When 9R-BaMnO3 in #166 is calculated with r²SCAN+U, at 300 K with vibrations, the volume at 300 K with vibrations by r2SCAN+U is 13.16 Å³ per atom. Measurements on BaMnO3 (R-3m) find a volume of 12.93 Å³/atom (diffraction).